Computed values

r²SCAN+D3 gives potassium fluoride (Fm-3m, No. 225) a longitudinal sound velocity of 4.89 km s⁻¹, a transverse sound velocity of 2.68 km s⁻¹ and a T_Debye of 326 K. When it is measured, the longitudinal speed of sound is 4.618 km/s (rock salt, 295 K, Hill average of single-crystal constants, ultrasonic pulse), the transverse speed of sound is 2.587 km/s (298 K) and the Debye temperature is 321.4 K (rock salt, single crystal, 298 K, from elastic constants, Hill average of room-temperature elastic constants, ultrasonic pulse). DFT-PBE predicts that thiospinel CuRh2S4 has a longitudinal sound velocity of 5.29 km s⁻¹, a transverse sound velocity of 2.48 km s⁻¹ and a T_Debye of 322 K.